Calculated properties

HSE06+D3 predicts that antimonselite (antimony(III) selenide) has a cell parameter a of 12.09 Å, a unit-cell edge length b of 3.960 Å, a c of 11.60 Å, a crystal density of 5.748 g/cm³, an avg. NN distance r_NN of 2.620 Å and a shortest center-to-vertex distance in the Se coordination polyhedron of 2.579 Å. Experimentally, it has a = 11.77, b = 3.962, c = 11.62 Å (diffraction, on the paper's own axes) and a density of 5.8 g/cm³ (orthorhombic). r²SCAN+rVV10 predicts that monoclinic CsAgTeS3 (P2_1/c, No. 14) has a constant-volume specific heat capacity at 298 K of 0.303 J/(g K). DFT-r2SCAN predicts that rhombohedral lithium hexafluoroaurate (R-3, No. 148) has a bulk modulus of 26 GPa. DFT-r2SCAN gives Sc3Rh3Ge2As (P-62m) a real permittivity ε′ at 633 nm of 6.0 and an ε_2 at 633 nm of 14. r²SCAN+U predicts that monoclinic BaMn6O12 (C2/m, No. 12) has a Mn–O nearest-neighbor distance of 1.84 Å and a Ba–O nearest-neighbor distance of 2.75 Å. DFT-HSE06 gives Al vacancy in zinc-blende AlAs (F-43m) (remark: v_Al can rearrange into a lower defect) a total spin moment for q = -2 of 1 μ_B and a total spin moment for q = -3 of 0 μ_B. SCAN+rVV10 predicts that tetragonal gallium(III) phosphide(001) surface (P4_2/mnm, No. 136) (thickness t = 5.8 Å) has a surface ionisation energy of 5.51 eV. In experiments on GaP (F-43m), the surface ionisation energy is 6.01 eV. r²SCAN+rVV10 predicts that P-3m1 PtSe2(0001) on P-3m1 MgBr2(0001), fit 2 has a shortest nearest-neighbor distance across the interface of 3.54 Å and an interface dipole (ID) of 0.171 eV. DFT-r2SCAN predicts that monoclinic Ba6Au3Br2 (C2/m, No. 12) has a N(E_F) of 0.56 per eV per atom. DFT-r2SCAN predicts that monoclinic BiInO4 (P2/c, No. 13) has a ∂E_g/∂p of 41.5 meV/GPa, a calculated band-gap deformation potential dE_g/d ln V of -6.02 eV, a calculated dE_g^dir/d ln V of -5.90 eV and a hydrostatic bulk modulus of 145 GPa. r²SCAN+rVV10 gives monoclinic Pr(NO3)(OH)2 (P2_1, No. 4) a ⟨q_Bader⟩(Pr) of 2.32 e, a ⟨q_Bader⟩(N) of 0.91 e, a ⟨q_Bader⟩(H) of 0.60 e and a ⟨q_Bader⟩(O) of -0.88 e. DFT-r2SCAN gives orthorhombic Ca2PdP3 (Fmmm, No. 69) a bulk resistivity times mean free path along the axis where the product is largest of 80.0 ×10⁻¹⁶ Ω m². DFT-r2SCAN predicts that tetragonal ordered Ba0.75Ca0.25Ag (P4/mmm, No. 123) has an elastic modulus c11 of 42.8 GPa, an elastic modulus c12 of 19.7 GPa, an elastic modulus c13 of 19.0 GPa, an elastic modulus c33 of 50.4 GPa, an elastic modulus c44 of 11.8 GPa and an elastic modulus c66 of 15.9 GPa. r²SCAN+U predicts that cubic Cu2CoO4 (Fd-3m, No. 227) has a crystal density of 5.90 g/cm³, an energy above the convex hull of competing phases of 81 meV atom⁻¹ and a DOS at E_F of 0.03 per eV per atom. DFT-r2SCAN predicts that Sr3Al2MoO9 (P-3m1) has a convex hull distance ΔE_hull of 2 meV atom⁻¹, an energy of cohesion of 5.98 eV atom⁻¹ and a crystal density of 5.44 g/cm³. DFT-HSE06 predicts that monoclinic ordered VBr0.5Cl1.5 (C2/m, No. 12) has a size of the largest magnetic moment inside any vanadium atomic sphere of 2.49 μ_B. DFT-r2SCAN predicts that tetragonal Co2Rh9Ir (P4/mmm, No. 123) has a bulk resistivity times mean free path along the axis where the product is largest of 16.1 ×10⁻¹⁶ Ω m². DFT-HSE06 predicts that monoclinic Fe4OF6 (C2/c, No. 15) has a calculated smallest direct band-gap energy E_g,dir of 3.10 eV. r²SCAN+D3(BJ) predicts that TiSeHI (R3m) has a calculated min. direct gap of 1.502 eV. DFT-r2SCAN gives monoclinic FeTa2O7 (Cm, No. 8) a max. atomic moment of 3.51 μ_B, a saturation magnetization of 0.00 T, a spin polarization ratio at the Fermi energy (absolute value) of 0.00 % and an energy advantage of parallel spin alignment over the best alternative arrangement of -13 meV per magnetic atom. DFT-r2SCAN gives tetragonal Sr2Mg (I4/mmm, No. 139) a bulk modulus of 16 GPa. MS2 predicts that tetragonal NbW (I4_1/amd, No. 141) has a density of electronic states g(E) within roughly 0.4 eV on either side of the Fermi level of 0.695 states/eV per atom. DFT-r2SCAN predicts that orthorhombic magnesium tantalate (Pmn2_1, No. 31) has a convex hull distance ΔE_hull of 77 meV atom⁻¹, an energy of cohesion of 6.92 eV atom⁻¹, a crystal density of 7.55 g/cm³ and a ΔE_f with SOC of -3.060 eV atom⁻¹. r²SCAN + SOC predicts that electrons as charge carriers in cubic MgTiIrGa (F-43m, No. 216) (remark: The undoped crystal's own electrons and holes change the coefficient by 10 μV/K or more up to 10¹⁹ per cm³ at 900 K, and the second set's often at heavier doping and lower temperature too. Those values hang on the gap, and on giving electrons and holes the same relaxation time. HSE06 gives these bands a gap of 1.49 eV) has a maximum power factor per unit relaxation time (PF/τ) at 300 K of 48 ×10¹⁰ W/(m K² s), a maximum power factor per unit relaxation time (PF/τ) at 600 K of 77 ×10¹⁰ W/(m K² s) and a maximum power factor per unit relaxation time (PF/τ) at 900 K of 89 ×10¹⁰ W/(m K² s).